Simulation summary

DFT-r2SCAN gives a free-standing 2D crystal of CrSBr in Pmmn (1 layer) a maximum spin magnetic moment on a single atom of 2.819 μ_B. EAM (force field) gives a (10-10)-oriented L11 PtCu surface in R-3m (6.2 Å film) a surface energy of 2.58 J m-2. DFT-r2SCAN predicts that chalcopyrite LiInS2 in I-42d has an αV KT (r2SCAN, 300 K) of 1.19 MPa/K and a lowest axial thermal expansivity at 300 K from DFT with the r2SCAN functional of 2.3 ppm/°C. band alignment in G0W0 (on r2SCAN's bands) gives the (1 0 0) surface of lead palladium oxide PbPdO4 in P2/c a surface ionization energy (G0W0) of 8.45 eV and a depth of the G0W0 conduction band minimum below the vacuum level at the most stable surface of 6.21 eV. rev-vdW-DF2 predicts that a free-standing 2D crystal of CdCl2-type NiCl2 (2 layers) has a CBM depth below vacuum of 5.75 eV. r2SCAN+rVV10 predicts that the potassium tin bromide K2SnBr6 in P21/c has a density ρ of 3.90 g/cm³, an energy relative to the most stable decomposition products of -70 meV/atom and an energy of cohesion of 2.94 eV atom⁻¹. As measured, K2SnBr6 (phase not stated) has a density of 3.783 g/cm³. DFT-r2SCAN gives the nickel zirconium sulfide NiZrS2 in P3m1 a density ρ of 5.23 g/cm³, an energy relative to the most stable decomposition products of -6 meV/atom and an energy of cohesion of 5.44 eV atom⁻¹. DFT-r2SCAN gives the barium magnesium fluoride Ba2MgF6 in P-3m1 a density ρ of 5.34 g/cm³, an energy relative to the most stable decomposition products of 7 meV/atom and an energy of cohesion of 5.30 eV atom⁻¹. r2SCAN+D4 gives BiI2Cl in C2/m an electron band mass of 0.39 mₑ. r2SCAN+rVV10 gives the yttrium magnesium telluride Y2MgTe4 in P2/m a mean atomic volume of 31.9 Å^3/atom. DFT-PBE gives wolframite-type ScTaO4 in P2/c a calculated E_gap of 4.08 eV. PET-OMAD-S (machine-learned potential) gives β-PdCu a mean atomic volume of 13.0 Å^3/atom. In experiments on it, the volume is 13.34 Å³/atom (diffraction). r2SCAN+rVV10 predicts that Pb5Bi2O4F8 in I4/mmm (remark: without LO-TO splitting) has a highest-frequency Γ mode without LO–TO splitting of 488 cm^-1. PBE0 predicts that orthorhombic BaF2 in Pnma has a calculated minimum direct band gap of 9.88 eV, a density ρ of 5.36 g/cm³ and an energy relative to the most stable decomposition products of 40 meV/atom. Experimentally, it has a density of 5.409 g/cm³ (orthorhombic). Experimentally, BaF2 (fluorite, Fm-3m) has a smallest direct gap of 11.0 eV (single crystal, Γ15-Γ1 interband transition, above exciton peak, reflection spectra). r2SCAN+U predicts that NiCrO(PO4) in C2/c (remark: the magnetic order is undecided) has a largest atom-resolved magnetic moment of 2.45 μ_B, a saturation magnetization of 0.14 T and a FM stabilisation energy against the most favourable competing order of -17 meV per magnetic atom. GW (G₀W₀@PBE) gives WS2 in P63/mmc a calculated E_gap of 1.27 eV. Experiment gives it a band gap of 1.4 eV (layered van der Waals crystal, 300 K, ionic liquid-gated ambipolar transistor transfer curves). r2SCAN+U gives the potassium chromium fluoride KCr2F7 in Imma a largest atom-resolved magnetic moment of 2.41 μ_B, a saturation magnetization of 0.00 T and a FM stabilisation energy against the most favourable competing order of -6 meV per magnetic atom. DFT-r2SCAN gives intermetallic CuIn in P6/mmm a calculated E_gap of 0.00 eV. DFT-r2SCAN predicts that LaYSi2 in Cmcm has a net magnetization of 0.00 Bohr magnetons per atom. r2SCAN+U predicts that the lanthanum nickel manganese oxide La2NiMnO6 in P21/c has a largest atom-resolved magnetic moment of 2.99 μ_B, an abs((N_↑ − N_↓)/(N_↑ + N_↓)) at EF of 100 % and a FM stabilisation energy against the most favourable competing order of 18 meV per magnetic atom. Experimentally, La2NiMnO6 (double perovskite) has an ordered moment of 3 μB (ceramic, for Mn, neutron diffraction). DFT-PBE predicts that LiBF4 in Cmcm has a density ρ of 2.33 g/cm³ and an energy of cohesion of 5.04 eV atom⁻¹. Experiment gives LiBF4 (orthorhombic) a density of 1.967 g/cm³. DFT-r2SCAN gives the mercury lead selenide Hg16Pb7Se5 in P4/mmm an rms Fermi velocity of 7.62 10⁵ m/s and an ωp,mid/ωp,min of 2.2. r2SCAN+rVV10 predicts that Zr2PTe2 in R-3m has a net magnetization of 0.00 Bohr magnetons per atom. DFT-r2SCAN gives the lithium gallium chloride LiGaCl4 in I-4 a mean atomic volume of 27.0 Å^3/atom.